r2SCAN+U shifted to the HSE06 gap run on SrV₂O₅ (space group Pmmn) finished: onset of direct absorption at 1 per μm = 3.36 eV, calculated onset above band gap = 0.07 eV, onset of direct absorption at 10 per μm = 3.84 eV, direct absorption at 589 nm = 0.00 per μm, efficiency of an ideal solar cell 0.5 μm thick by direct absorption = 1.9 %
DFT-r2SCAN run on Sc₄CoAl₃ (space group P4/mmm) finished: resistivity times mean free path along worst axis = 31.0 ×10⁻¹⁶ Ω m², spin polarisation of current = 24 %
DFT-r2SCAN run on monoclinic Sr₂CaWO₆ finished: rms displacement along one axis at 0 K (Sr) = 0.042 Å, rms displacement along one axis at 0 K (Ca) = 0.043 Å, rms displacement along one axis at 0 K (W) = 0.027 Å, rms displacement along one axis at 0 K (O) = 0.060 Å
r2SCAN+rVV10 run on Ge3TeSe2 (space group P3m1), at 300 K finished: frequency below which heat is carried in 100 nm grains (50%) = 61 cm-1, frequency below which heat is carried in 100 nm grains (90%) = 131 cm-1
DFT-HSE06 run on ZnAl₂SnO₆ (space group R3), Zn_Al× center (site 2 of 2), 40-site supercell, all Δμ = 0 relative to the elemental phases (remark: doubtful: it includes the strain energy of another functional's geometry) finished: defect formation energy = 6.92 eV
DFT-r2SCAN run on Mn₂Pt₃Cu (space group Pmmm) (remark: metallic, and in good metals electrons carry most of the heat) finished: bulk over shear modulus = 2.26, longitudinal sound speed = 4.54 km/s, transverse sound speed = 2.40 km/s, mean sound speed = 2.68 km/s, Debye temperature = 329 K, minimum lattice thermal conductivity = 0.88 W/(m K)
DFT-r2SCAN run on monoclinic BiMnO₃ (111) surface (space group C2/c), outermost layer O (out of BiO), subsurface a half-occupied layer of O, Bi (out of BiO) and Bi finished: outer atoms move out from slab middle (O) = -0.10 Å
DFT-r2SCAN run on Ca₅(PO₄)₃F (space group P6₃/m) finished: energy of formation = -3.26 eV/atom; vs lab value: formation enthalpy -13744 kJ/mol for Ca10(PO4)6F2 (fluoroapatite, single crystal, 298 K)
r2SCAN+rVV10 with HSE06 band edges run on Ti₅Te₄(110) (I4/m) on CaO₂(001) (I4/mmm) (remark: this method failed a lab check: a barrier's change between two metals on one substrate) finished: electron barrier = 4.33 eV, hole barrier = 0.784 eV
DFT-r2SCAN run on Na₂PdP₂O₇ (space group C2/c), at 600 kelvin finished: lattice thermal conductivity within one 100 nm grain (a) = 1.2 W/(m K), lattice thermal conductivity within one 100 nm grain (b) = 0.94 W/(m K), lattice thermal conductivity within one 100 nm grain (c) = 1.2 W/(m K)
DFT-HSE06 run on Cs₂Na₂HfTe₄ (space group C222) finished: volume = 45.2 Å³/atom
DFT-r2SCAN run on Nb₃Rh₃Pd₂ (space group Immm) finished: colour CIELAB (L*) = 83, colour CIELAB (a*) = 2, colour CIELAB (b*) = 0.00, colour CIELAB (C*) = 2
r2SCAN shifted to the HSE06 gap run on K₃Ge₂Nb₃O₁₃ (space group P-62m) finished: refractive index at long wavelengths = 2.02, electronic permittivity = 4.06, refractive index at 589 nm = 2.08, birefringence at long wavelengths = 0.103, birefringence at 589 nm = 0.130, Abbe number = 21
r2SCAN+U run on K₃VSi₂O₇ (space group Cmcm) finished: field gradient Vzz (V) = -7.80 ×10²¹ V/m², field gradient's asymmetry (V) = 0.09, quadrupole coupling size (V) = 9.81 MHz, highest NQR line (V) = 2.10 MHz, field gradient Vzz (Si) = 2.52 ×10²¹ V/m², field gradient's asymmetry (Si) = 0.48
DFT-r2SCAN run on Ca₄Mg₂Zn₃ (space group C2/m) finished: volume = 27.1 Å³/atom
DFT (LDA) run on Mn₃Ga₂Si (space group Cmmm), with the lattice vectors of Mn₃Al₂Si finished: density of states within about 0.2 eV of the Fermi level = 0.635 states/eV per atom, spin polarisation near the Fermi level = -37.30 %, largest spin moment on one atom = 2.168 μB
DFT-r2SCAN run on Ni₈Ge₂B₃ (space group Pmmn) finished: volume = 9.8 Å³/atom; vs lab value: volume 10.26 Å³/atom (diffraction)
DFT-r2SCAN run on xenotime-type LuPO₄ finished: hole mass (in the ab plane) = 2.6 m_e, hole mass (along c) = 7.9 m_e
PBEsol+DMFT at 600 K with a fixed double counting run on Ta3MoS8 (space group Cm) finished: magnetic ions' share of the states at the poorer edge of the gap by DMFT, taken as 0 if there is no gap or a wide band sets it = 0.00 %
r2SCAN+rVV10 run on RbAuS (space group Cmcm) finished: isochoric specific heat at 298 K = 0.226 J/(g K)
r2SCAN with HSE06 band edges run on Ba₂Y(CO₃)₂F₃ (space group Pbcn), V_F center, 4c site (0, 0.1, 0.25), most favorable growth conditions for this defect (remark: further charges may be stable) finished: formation energy with Fermi level in mid gap = 1.00 eV
DFT-HSE06 run on MgSc₂In (space group Cmcm) finished: bulk modulus = 64 GPa
DFT-r2SCAN run on elpasolite Cs₂KBiF₆ finished: calculated least direct gap with spin-orbit coupling = 4.57 eV
DFT-r2SCAN run on RhV3O9 (space group C2/c) finished: electron Frohlich coupling = 0.977, electron polaron binding = 91 meV, electron polaron mass = 1.5 m_e, mean longitudinal polar phonon = 92 meV
DFT-r2SCAN run on non-crystalline Hf₀.₈₉Al₀.₁₁O₁.₈N₀.₀₉ (remark: a learned potential made the glass) finished: static dielectric constant = 18.482
PBEsol with spin–orbit coupling run on ScTe₄ (space group P4/mcc) finished: plasma energy = 3.1 eV, root mean square Fermi speed = 0.56 ×10⁶ m/s, states of both spins at Fermi level = 0.36 per eV per atom, electron phonon coupling lambda = 0.42, transport electron phonon coupling = 0.42, phonon energy below which half of the transport coupling lies = 10 meV
DFT-r2SCAN run on epsilon-NbN (space group P6₃/mmc) finished: energy of formation = -1.09 eV/atom; vs lab value: NbN (phase not stated): formation enthalpy -59 kcal/mol (298 K)
DFT (LDA) run on Mg₄MnSe₄Te (space group I-4) finished: calculated band gap = 1.53 eV
DFT-r2SCAN run on MgZrWO₆ (space group P4₂nm) finished: mean electron mass = 2.20 m_e
r2SCAN+rVV10 run on In₇Bi₅ (space group Cm) finished: mean Bader basin volume (In) = 26.9 Å³, mean Bader basin volume (Bi) = 33.7 Å³
DFT-r2SCAN run on La₂Cu₂In (space group P4/mbm) finished: bulk modulus = 62 GPa
r2SCAN+rVV10 with HSE06 band edges run on beta-V₂O₅, Cl_O center, 2e Wyckoff site, (x, y, z) = (0.68, 0.25, 0.0) (remark: further charges may be stable) finished: unpaired electrons (charge +1) = 0.00, unpaired electrons (charge 0) = 1